r²SCAN+U gives Ba2V2O5 [P4/mmm] a net spin moment of 0.0 Bohr magnetons per atom.

r²SCAN+rVV10 predicts that orthorhombic Tl₂PbAt₄ [No. 65] has an average net Bader charge per Tl atom of 0.50 e, an average net Bader charge per Pb atom of 0.90 e and an average net Bader charge per At atom of -0.48 e.

r²SCAN+rVV10 predicts that melt-quenched amorphous B₀.₁₆₄C₀.₈₃₆:H (33 at.% H, mass density 2.242 g cm⁻³) (remark: a learned potential made the glass) has a modulus of elasticity of 265.321 GPa, a mean coordination number ⟨r⟩ of 3.639, an average bond length d_avg of 1.525 Å, a ΔE_f of 0.247 eV/atom and a pressure (p) of 13.101 GPa.

r2SCAN meta-GGA predicts that orthorhombic LuNiH₄ [No. 63] has a L* of 59, a CIE a* of 0.00, a CIE 1976 b* coordinate of -3 and a C*_ab of 3.

vdW-DF-C09 predicts that tetragonal Lu₂Hf₂O₅Se₂ [No. 139] (remark: doubtful: it includes the strain energy of another functional's geometry) has a formation energy of -3.2 eV/atom.

BLYP predicts that rhombohedral magnesium metasilicate [No. 155] (at a pressure of 8 GPa) has a theoretical band gap of 5.8 eV. Experiment gives MgSiO3 (enstatite, Pbca) at ambient pressure a band gap of 8.8 eV (300 K, normal-incidence specular reflectance).

r2SCAN meta-GGA gives monoclinic Ca₂Cu₂Zn [No. 15] a shear modulus of 20.9 GPa, a modulus of elasticity of 55.3 GPa, a Poisson's ratio ν of 0.32, a density of 4.39 g/cc, a K of 51.2 GPa and a universal anisotropy index (5G_V/G_R + K_V/K_R − 6) of 0.61.

r²SCAN-L gives orthorhombic FeNi₅ [No. 65] an average DOS within approximately ±0.4 eV of the Fermi level of 0.903 states/eV per atom, a DOS spin polarization near E_F of -65.01 % and a largest atomic spin magnetic moment of 2.907 μ_B.

r²SCAN+U gives monoclinic CsUBr₅ [No. 15] an electron effective mass for density of states calculations of 13 mₑ, an effective density of states for electrons at T = 300 K of 1.2e+21 per cm³, a splitting between the lowest CB and the next like-spin CB of 0.21 eV, an effective hole mass of 26 mₑ, a m_dh* of 10 mₑ and a valence band effective density of states N_v at 300 K of 8.4e+20 per cm³.

r²SCAN+rVV10 gives tetragonal Cs₃BeBr₅ [No. 140] an elastic modulus c11 of 23.0 GPa, an elastic modulus c12 of 9.4 GPa, an elastic modulus c13 of 11.9 GPa, an elastic modulus c33 of 26.9 GPa, an elastic modulus c44 of 11.6 GPa and an elastic modulus c66 of 10.0 GPa.

DFT (PBEsol) predicts that corundum-type V2O3 [R-3c] (remark: doubtful) has a formation energy of -2.4 eV/atom. Experimentally, V2O3 (R-3c) has a formation enthalpy of -1219 kJ/mol (298 K, Kubaschewski thermochemical tables).

r2SCAN meta-GGA predicts that alpha-cesium fluorosulfinate has a bulk elastic modulus of 16 GPa.

r²SCAN+rVV10 predicts that orthorhombic CsTlAg₂Br₄ [No. 23] has a first-neighbor distance r(Ag–Br) of 2.51 Å, a first-neighbor distance r(Tl–Br) of 3.29 Å and a first-neighbor distance r(Cs–Br) of 3.50 Å.

r2SCAN meta-GGA gives hexagonal LaYNi₄Ga₂ [No. 187] an average DOS within approximately ±0.2 eV of the Fermi level of 0.607 states/eV per atom, a polycrystalline shear modulus in the Voigt-Reuss-Hill approximation of 35.89 GPa, a polycrystalline Young's modulus (Hill) of 95.53 GPa, a c11 of 188.3 GPa, a c12 of 83.79 GPa and a c13 of 56.56 GPa.

GW (G₀W₀@HSE06) gives monoclinic Cu₂HgGeTeS₃ [No. 8] a VBM quasiparticle weight Z of 0.74 and a renormalisation factor Z at the conduction-band minimum of 0.78.

r2SCAN meta-GGA gives RhBO3 [R-3c] a shear modulus of 118 GPa, a modulus of elasticity of 303 GPa, a Poisson's ratio ν of 0.28, a density of 5.96 g/cc, a K of 219 GPa and a universal anisotropy index (5G_V/G_R + K_V/K_R − 6) of 1.1.